Compound	Space group	System	Method	Remark	Result	lab value
C₄H₆Cl₁₀Ge₄	P-1	uniaxial ε_[010] = +1%, ε⊥ = 0	HSE06+D3	-	mean distance to the nearest neighbour 1.669 Å; shortest distance from C to its first shell of neighbours 1.093 Å; longest distance from C to its first shell of neighbours 1.097 Å	-
Li3GdSb2	P-3m1	at 600 K	r2SCAN	-	lattice thermal conductivity 2.2 W/(m K); isotopically pure lattice thermal conductivity 2.2 W/(m K); lattice thermal conductivity in 100 nm grains 1.7 W/(m K); lattice thermal diffusivity 1.2 mm²/s; isochoric heat capacity 1.87 MJ/(m³ K); heat capacity weighted anharmonic linewidth percent of frequency 6.8	-
CaLaRh	P3m1	-	r2SCAN+rVV10	-	electrons per atom (filled shells, La 5d) 2.2; band centre from the Fermi level (filled shells, La 5d) -2.01 eV; electrons per atom (filled shells, La 4f) 0.2; band centre from the Fermi level (filled shells, La 4f) -2.33 eV; electrons per atom (filled shells, Rh 4d) 8.6; band centre from the Fermi level (filled shells, Rh 4d) -2.53 eV	-
PdCoY₃	P2₁/m	-	r2SCAN	-	mean Bader basin volume (Y) 19.6 Å³; mean Bader basin volume (Co) 24.2 Å³; mean Bader basin volume (Pd) 37.2 Å³	-
LuBiO4	P21/c	+0.5% uniaxial strain along [001]	PBEsol	-	energy relative to the unstrained cell 0.188 meV/atom; uniaxial stress, positive in tension 0.931 GPa	-
CrY₆Ge₂S₁₄	P1	-	r2SCAN	-	bulk modulus 64 GPa	-
Cu₃SnO₄	Fmm2	-	BEEF-vdW	-	magnetic moment 0.11 μB per atom	-
RbAsP₂O₇	P-1	-	r2SCAN	-	bulk modulus 19 GPa	-
Ga₂Ni₅Co	Pbam	-	r2SCAN	-	volume 11.2 Å³ per atom	-
Zn₂Ag₂Sr₃P₄	P-3m1	ε_biax = +1.2% in the (10-10) plane	vdW-DF-cx	-	density of states within about 0.4 eV of the Fermi level 0.090 states/eV per atom	-
NiSO₄	P2₁/m	-	r2SCAN+U+rVV10	-	mean spins with what they induce (Ni) 2 μB	-
MnCa₂TlCl₈	P2/m	-	r2SCAN+U+rVV10	-	energy above hull 70 meV/atom; density 3.26 g/cm³; formation energy with spin-orbit coupling -1.940 eV/atom	-
perovskite TiFeO₃	-	-	r2SCAN+U	-	mean Bader charge (Fe) 1.48 e; mean Bader charge (Ti) 2.40 e; mean Bader charge (O) -1.29 e	-
InFeY	C2/m	-	MACE-MPA-0 (machine-learned potential)	-	volume 21.8 Å³ per atom	-
In₂ZnCu₂S₅	Cm	-	HSE06	-	magnetic moment 0.00 μB per atom	-
AlBaBO₄	Cm	Fe incorporated on the Al sublattice (Fe_Al)	r2SCAN, against HSE06's band edges	-	defect's donor level, below the conduction-band bottom 5.05 eV; defect's acceptor level, above the valence-band top 4.21 eV; defect's deepest level, from the nearer band edge 1.85 eV	-
Mn₂La₂O₃Se₂	I4/mmm	neutral La vacancy (V_La), La-rich conditions	r2SCAN	-	unrelaxed formation energy 10.86 eV	-
CoMnY	Imma	-	r2SCAN	-	width of hyperbolic range 0.00 eV; mean interband ε2 from 800 to 2500 nm 39	-
Pu₂O₂Se	P-3m1	-	r2SCAN	-	magnetic moment 2.00 μB per atom	-
LaTlGeSe₄	Pbca	Se vacancy (V_Se), Wyckoff position 8c at (0.09, 0.66, 0.7), growth conditions giving the defect its lowest formation energy	r2SCAN+rVV10 with HSE06 band edges	further charges may be stable	formation energy with Fermi level at valence band top (charge +2) 0.07 eV; formation energy with Fermi level at valence band top (charge +1) 0.60 eV; formation energy with Fermi level at valence band top (charge 0) 0.93 eV	-
sulvanite-type VCu₃Se₄	-	Br incorporated on the Se sublattice (Br_Se)	r2SCAN with HSE06 band edges	-	emission width at 300 K (electron capture at charge +1) 0.19 eV	-
SnTi₂ZrSe₈	-	neutral Se vacancy (V_Se) (next to 1 Sn and 2 Ti) in a sheet, 24-atom supercell, elemental reference states	LDA	doubtful: it includes the strain energy of another functional's geometry	formation energy 0.67 eV	-
CaCuGeO₄·H₂O	P2₁/c	at 600 kelvin	r2SCAN	-	median free path (heat carriers) 15 nm; median speed (heat carriers) 3.0 km/s; median lifetime (heat carriers) 4.8 ps	-
NbO	Pm-3m	-	PET-MAD-S 1.6 (machine-learned potential)	-	volume 12.6 Å³ per atom	volume = 12.44 Å³/atom (diffraction)
ZnCa₂O₃	Immm	same cell size and shape as Sr₂ZnO₃	LDA	-	lowest optical phonon at the zone centre (negative if imaginary) -162.3 cm⁻¹	-
FeB-type HfSi	Pnma	-	PBEsol with spin–orbit coupling	-	plasma energy 2.4 eV; root mean square Fermi speed 0.45 ×10⁶ m/s; states of both spins at Fermi level 0.18 per eV per atom; electron phonon coupling lambda 0.13; transport electron phonon coupling 0.13; phonon energy below which half of the transport coupling lies 17 meV	-
MgCdGe2As4	I-4	at 600 K	r2SCAN+rVV10	-	lattice thermal conductivity 3.8 W/(m K); isotopically pure lattice thermal conductivity 3.8 W/(m K); lattice thermal conductivity in 100 nm grains 2.1 W/(m K); lattice thermal diffusivity 2.3 mm²/s; isochoric heat capacity 1.65 MJ/(m³ K); heat capacity weighted anharmonic linewidth percent of frequency 2.1	-
Ca2PtO4	Pbam	holes	r2SCAN with spin–orbit coupling	The undoped crystal's own electrons and holes change the coefficient by 10 μV/K or more up to 10¹⁸ per cm³ at 900 K, and the second set's often at heavier doping and lower temperature too. Those values hang on the gap, and on giving electrons and holes the same relaxation time. r2SCAN usually makes a gap too narrow. HSE06 gives these bands a gap of 2.85 eV	highest power factor over relaxation time (300 K) 13 ×10¹⁰ W/(m K² s); highest power factor over relaxation time (600 K) 26 ×10¹⁰ W/(m K² s); highest power factor over relaxation time (900 K) 30 ×10¹⁰ W/(m K² s)	-
monoclinic ZrO2	P21/c	Ca on Zr's site next to Y on Zr's site	HSE06	the host may rearrange around Ca_Zr–Y_Zr(0); the host may rearrange around Ca_Zr(0); the host may rearrange around Y_Zr(+1)	binding energy (positive if they attract) (Fermi level at the host's own trapped hole's level) 0.69 eV	-
hexagonal hafnium diboride (11-20) with a tetragonal Pd₄Se(001) overlayer	-	-	r2SCAN+rVV10	-	work of separation 4.62 J/m²; shortest distance across 2.12 Å; contact potential 0.288 eV	-
Al₂Zn₂Au₃	C2/m	-	r2SCAN	-	states at Fermi level with spin-orbit coupling 0.30 per eV per atom	-
Ta3TiRh2	P4mm	-	PET-OMat-S (machine-learned potential)	-	volume 16.6 Å³ per atom	-